[LC-ωPBE] SnZnS2 (space group R3m), -0.75% biaxial strain in the (0001) plane: calculated Eg^dir = 6.312 eV
[r2SCAN+rVV10] MgAl2TeSe3 (space group P1): Vzz(Mg) = 0.57 ×10²¹ V/m², EFG asymmetry parameter η at the Mg site = 0.78, magnitude of the Mg quadrupole coupling constant = 2.72 MHz, Mg NQR frequency ν_NQR (highest line) = 0.746 MHz, Vzz(Te) = -22.9 ×10²¹ V/m², EFG asymmetry parameter η at the Te site = 0.78
[DFT (r2SCAN)] CuAgZnGa (space group P4mm): orbital-resolved DOS at EF for Cu 3d (eV⁻¹ per Cu atom) = 0.080, orbital-resolved DOS at EF for Ag 4d (eV⁻¹ per Ag atom) = 0.042, orbital-resolved DOS at EF for Zn 3d (eV⁻¹ per Zn atom) = 0.005, orbital-resolved DOS at EF for Ga 4s (eV⁻¹ per Ga atom) = 0.12, orbital-resolved DOS at EF for Ga 4p (eV⁻¹ per Ga atom) = 0.26
[hybrid DFT (HSE06)] WMoS3Se, two-dimensional (2D) nanosheet: calculated maximum gap around the Fermi energy = 2.154 eV, calculated E_gap (HOMO-LUMO) = 2.154 eV
[DFT (r2SCAN)] BiTeO4 (space group C2), 300 K: lattice thermal conductivity along the a axis within a single 100 nm grain = 1.3 W/m-K, b-axis κph within one 100 nm crystallite = 0.78 W/m-K, grain-interior phonon thermal conductivity parallel to c at 100 nm grain size = 0.98 W/m-K
[r2SCAN+SOC] P2Te2O9 (space group Cc), hole-type charge carriers: (PF/τ)_max (300 K) = 7.1 ×10¹⁰ W/(m K² s), (PF/τ)_max (600 K) = 9.4 ×10¹⁰ W/(m K² s), (PF/τ)_max (900 K) = 10 ×10¹⁰ W/(m K² s)
[rev-vdW-DF2] RuTeCl (space group P1): E_f = -0.25 eV per atom
[DFT (r2SCAN)] Cu9Au2Zn (space group P4/mmm): DOS at EF with SOC = 0.29 per eV per atom
[r2SCAN+rVV10 shifted to the HSE06 gap] Cd2ZnAsI3 (space group Pm): static refractive index n(0) = 2.33, electronic part of the relative permittivity (εel) = 5.42, refractive index at 589 nm = 2.56, optical anisotropy Δn in the long-wavelength limit = 0.029, optical birefringence at 589 nm = 0.108, direct absorption onset at α = 1 μm⁻¹ = 1.99 eV
[DFT (r2SCAN)] CsZn4BiAs2 (space group P4/mmm), external pressure of 1 GPa (remark: without LO-TO splitting): highest optical phonon frequency at Γ = 218 cm⁻¹
[r2SCAN+rVV10 shifted to the HSE06 gap] C9H6N2O5 (space group P-1): direct absorption onset at α = 1 μm⁻¹ = 2.98 eV, calculated offset of the absorption onset above the band gap = 0.06 eV, direct absorption onset at α = 10 μm⁻¹ = 3.09 eV, 589 nm absorption coefficient due to k-conserving transitions = 0.00 per μm, ideal solar conversion efficiency of a 0.5 micron thick PV cell without phonon-assisted absorption = 4.7 %
[DFT (r2SCAN)] 211 MAX phase Nb2AlC, neutral niobium vacancy, under niobium-rich conditions: formation enthalpy = 3.99 eV
[hybrid DFT (HSE06)] RbSeO2F (space group P21/m): calculated Eg = 4.96 eV
[DFT (r2SCAN)] Ba4PuN5 (space group I4): energy above hull (E_hull) = 30 meV/atom, energy of cohesion = 4.37 eV per atom, crystallographic density Dx = 7.08 g/cm3, formation energy with SOC = -0.884 eV per atom
[DFT (r2SCAN)] Y2Sc2Rh (space group C2/c): N(EF) = 0.96 per eV per atom
[DFT (r2SCAN)] Y2Zn (space group Pnma): interband ε2 at 3 eV = 12, interband ε2 at 5 eV = 4.8
[hybrid DFT (HSE06)] tetragonal spinel CuCr2O4: maximum local moment m_max = 2.43 μB, saturation magnetic polarisation Js = 0.00 T, FM stabilisation energy against the most favourable competing order = -11 meV per magnetic atom; vs observed: ordered moment 2.61 μB (for Cr, the total of its ferrimagnetic and antiferromagnetic components, at 2 K, by neutron diffraction, on a powder), saturation moment per atom 0.071 μB (tetragonal spinel (c/a < 1), approximate)
[DFT (r2SCAN)] PtTiO4 (space group I41md), 300 K: cubic force at classical thermal amplitudes (% of harmonic) = 13, 4ph percentage of the scattering rate of heat-carrying modes = 6, off-diagonal contribution to lattice thermal conductivity in percent = 4
[r2SCAN+rVV10] Cs2Pt3Se4 (space group Fmmm), 300 K: lattice thermal conductivity along the a axis within a single 100 nm grain = 2.2 W/m-K, b-axis κph within one 100 nm crystallite = 2.1 W/m-K, grain-interior phonon thermal conductivity parallel to c at 100 nm grain size = 0.35 W/m-K
[optB86b-vdW] GdN (space group Fm-3m): calculated Eg = 0.00 eV; vs observed: GdN (Fm-3m): band gap 0.95 eV (film, 95 nm, optical absorption)
[r2SCAN+rVV10 with HSE06 band edges] Ta2PdS6 (space group C2/m), molybdenum on the tantalum site: number of unpaired electrons in the +1 charge state = 0.00, number of unpaired electrons in the 0 charge state = 1
[Stillinger-Weber (force field)] ZnCdHg4S2Se4 (space group Cm), +4.5% biaxial (100) strain at constant perpendicular cell length: strain-induced change in total energy = 41.72 meV/atom, mean in-plane normal stress in the tension-positive convention = 5.281 GPa
[DFT (r2SCAN)] Y2AuZnSi2 (space group P-6m2) (remark: without LO-TO splitting): highest optical phonon frequency at Γ = 351 cm⁻¹
[r2SCAN+U+rVV10] Rb3Mn2Br4Cl3 (space group Immm): rubidium 4p occupation number per atom = 6.0, VBM-referenced center of mass of the occupied Rb 4p partial DOS = -9.26 eV, manganese 3d occupation number per atom = 5.2, VBM-referenced center of mass of the occupied Mn 3d partial DOS = -2.76 eV, bromine 4p occupation number per atom = 5.7, VBM-referenced center of mass of the occupied Br 4p partial DOS = -1.34 eV